Calculated properties

B1 niobium carbide (NbC), +3.6% shear deformation between [110] and [001]
functional: PBEsol+DMFT
electronic specific heat coefficient: 1.836 mJ/(mol K²)
experiment: NbC (Fm-3m): Sommerfeld coefficient = 3 mJ/(mol K²) (from the normal state's heat capacity, on a pressed powder)